Simulation summary

L11 silver antimony telluride by r2SCAN+rVV10 → cell volume per atom 28 Å^3/atom; vs experiment: AgSbTe2 (P4/mmm): volume 27.91 Å³/atom (293 K, diffraction)